Calculations on Cs2KAc3Te6 (C2/m, No. 12) with optB88-vdW yield a volume of 44.5 Å³/atom.
With HSE06 + spin-orbit coupling, we obtain for electrons in Ag2CdSiS4 (Pmn21) a Seebeck coefficient at 600 K (doping 1e+18 per cm³) of -396 μV/K, a Seebeck coefficient at 600 K (doping 1e+19 per cm³) of -206 μV/K and a Seebeck coefficient at 600 K (doping 1e+20 per cm³) of -68 μV/K.
With r²SCAN+rVV10, we obtain for P63/mmc Mg(0001) on Pnma Sb2S3(100) a shortest distance across of 2.35 Å and an interface dipole of -0.63 eV.
Calculations on a dilute In dopant in L12 Fe3Ge with r²SCAN (remark: it replaces Ge; with a chemical potential of -0.2 eV for the replaced atom) yield a heat of solution from its element of 0.84 eV.
Calculations on MgHfRhPd (F-43m, No. 216) with r²SCAN yield an interband ε2 (0.5 eV) of 104, an interband ε2 (0.75 eV) of 49, an interband ε2 (1 eV) of 17, an interband ε2 (1.25 eV) of 10, an interband ε2 (1.5 eV) of 10 and an interband ε2 (2 eV) of 6.4.
Calculations on the 121Sb Mössbauer resonance in CaTiSb(PO4)3 (R3c, No. 161) with r²SCAN yield an isomer shift against InSb (Sb) of -5.78 mm/s, a quadrupole coupling (Sb) of 17.60 mm/s, a field gradient Vzz (Sb) of -40.1 ×10²¹ V/m² and a field gradient's asymmetry (Sb) of 0.00.
With r²SCAN + spin-orbit coupling, we obtain for YCo3Ni2 (P6/mmm, No. 191) a spin magnetisation of 0.82 T.
Calculations on FeP2O7 (C2/m, No. 12) with r²SCAN+U yield an electrons per atom (filled shells, Fe 3d) of 5.6, a band centre from the valence band top (filled shells, Fe 3d) of -5.91 eV, an electrons per atom (filled shells, P 3p) of 1.0, a band centre from the valence band top (filled shells, P 3p) of -5.51 eV, an electrons per atom (filled shells, O 2p) of 5.0 and a band centre from the valence band top (filled shells, O 2p) of -3.14 eV.
Calculations on KNi4(PO4)3 (Pnnm, No. 58) with r²SCAN+U yield a volume of 11.9 Å³/atom. Measurements on KNi4(PO4)3 (Pnnm) find a volume of 11.83 Å³/atom (diffraction).
With HSE06 + spin-orbit coupling, we obtain for electrons in PdSnSe3 (C2/m) a Seebeck coefficient at 600 K (doping 1e+18 per cm³) of -533 μV/K, a Seebeck coefficient at 600 K (doping 1e+19 per cm³) of -337 μV/K, a Seebeck coefficient at 600 K (doping 1e+20 per cm³) of -159 μV/K and a Seebeck coefficient at 600 K (doping 1e+21 per cm³) of -73 μV/K.
Calculations on K2NaH2F (Cm, No. 8) (-1.2% equibiaxial strain in (001)) with GGA-PBEsol yield a static dielectric constant of 16.7.
With HSE, we obtain for MnSc2ZrS6 (R3, No. 146) a calculated least direct gap of 2.38 eV.
Calculations on Au2MgZn (P4/mmm, No. 123) (at the lattice parameters of Au2AgZn) with r²SCAN yield a calculated band gap of 0.00 eV.
With r²SCAN+U, we obtain for Y2CrTaO7 (Imma) (remark: the magnetic order is undecided) a largest atomic moment of 2.47 μB, a magnetisation of 0.26 T and a lead of parallel spins over the best other order of -1 meV per magnetic atom.
Calculations on the (101) surface plane of MgCdGe2As4 (I-4, No. 82) (outermost layer a half-occupied layer of As, subsurface Mg, from the bulk band edges) with HSE yield a surface ionization energy of 4.85 eV.
With r²SCAN, we obtain for BaPaTaO6 (P-31c, No. 163) an energy above hull of 56 meV/atom, a cohesive energy of 7.19 eV/atom, a density of 6.94 g/cm³ and a formation energy with spin-orbit coupling of -3.493 eV/atom.
Calculations on Tb2C2Te (C2/c, No. 15) with r²SCAN yield a formation energy of -0.94 eV/atom.
Calculations on Ba2Zn2Sb3 (C2/m, No. 12) with r²SCAN+rVV10 yield an elastic constant (C44) of 33.9 GPa, an elastic constant (C55) of 29.5 GPa, an elastic constant (C66) of 20.7 GPa, an elastic constant (C15) of -8.9 GPa, an elastic constant (C25) of 1.9 GPa and an elastic constant (C35) of -3.0 GPa.
With r²SCAN, we obtain for Zn4GaAl7 (P-3m1) a resistivity times mean free path along worst axis of 7.36 ×10⁻¹⁶ Ω m².
With r²SCAN, we obtain for the neutral V_In defect in ScPt2In (Fm-3m, No. 225) (In-rich limit) a unrelaxed formation energy of 2.42 eV.
With HSE06 + spin-orbit coupling, we obtain for holes in BiCdS2Br (C2/m) a highest power factor over relaxation time (300 K) of 19 ×10¹⁰ W/(m K² s), a highest power factor over relaxation time (600 K) of 36 ×10¹⁰ W/(m K² s) and a highest power factor over relaxation time (900 K) of 51 ×10¹⁰ W/(m K² s).
Calculations on Rb3Tl3AgCl8 (C2/m, No. 12) with r²SCAN+rVV10 yield a mean spins with what they induce (Ag) of 1 μB.
With HSE, we obtain for TlInS2 (R-3m) a calculated least direct gap of 1.87 eV and a calculated band gap with spin-orbit coupling of 1.21 eV. When TlInS2 (C2/c) is measured, the band gap is 2.2 eV (indirect). When TlInS2 (layered, C2/c) is measured, the smallest direct gap is 2.58 eV (10 K, absorption and reflection spectroscopy).
Calculations on Ca2CoPoO6 (P2_1/c, No. 14) with HSE yield a sizes of the largest moments within atomic spheres (Co) of 2.61 μB.